Q: What does DFT-r2SCAN give for SrRuTeO6 (P312) (at 10 GPa)?
A: The calculated band gap is 0.34 eV.

Q: What does DFT-r2SCAN give for hexagonal Ca3PdAl3Si2 (P-62m)?
A: The calculated band gap is 0.00 eV.

Q: What does rev-vdW-DF2 give for orthorhombic SiS2 (Ibam)?
A: The calculated band gap is 2.53 eV.

Task: estimate the DFT-r2SCAN result for orthorhombic Ti3Cr2Ga6 (Pmmn).
Answer: calculated band gap 0.00 eV

Q: What does DFT-HSE06 give for a random alloy of Cu0.75Ag0.25GaS2 (I-42d)?
A: The calculated band gap is 2.09 eV.

Q: What does DFT-HSE06 give for CsRbHgF6 (P3m1)?
A: The calculated band gap is 2.55 eV.

Q: What does HISS give for monoclinic In4Hf3PbTe4 (Pm)?
A: The calculated band gap is 0.00 eV.

Task: estimate the DFT-HSE06 result for triclinic Ba4Ag2Mn2O2(AsO3)(AsO4)3 (P1).
Answer: calculated band gap 2.54 eV

Q: What does DFT-HSE06 give for ZnAl2Te4 (I-4)?
A: The calculated band gap is 2.45 eV.

Task: estimate the DFT-r2SCAN result for tetragonal OsSi2 (P4/mmm).
Answer: calculated band gap 0.00 eV
In the lab, OsSi2 (orthorhombic, Cmce) shows a band gap of 1.4 eV.

Task: estimate the DFT-r2SCAN result for ScLiAlSn (Pmmm).
Answer: calculated band gap 0.00 eV

Task: estimate the DFT-HSE06 result for defect chalcopyrite CdAl2Se4 (I-4).
Answer: calculated band gap 3.13 eV
Experimentally, it has a band gap of 3.08 eV (13 K, optical energy gap).

Task: estimate the r²SCAN+rVV10 result for triclinic C12H12BiCl3N2 (P-1).
Answer: calculated band gap 3.51 eV

Task: estimate the DFT-HSE06 result for FeGaF5 (C2/m).
Answer: calculated band gap 3.78 eV

Task: estimate the HSEsol result for tetragonal Na2LaReN4 (I-4).
Answer: calculated band gap 2.66 eV

Q: What does PBE0 give for In3P2N (I-4m2)?
A: The calculated band gap is 0.93 eV.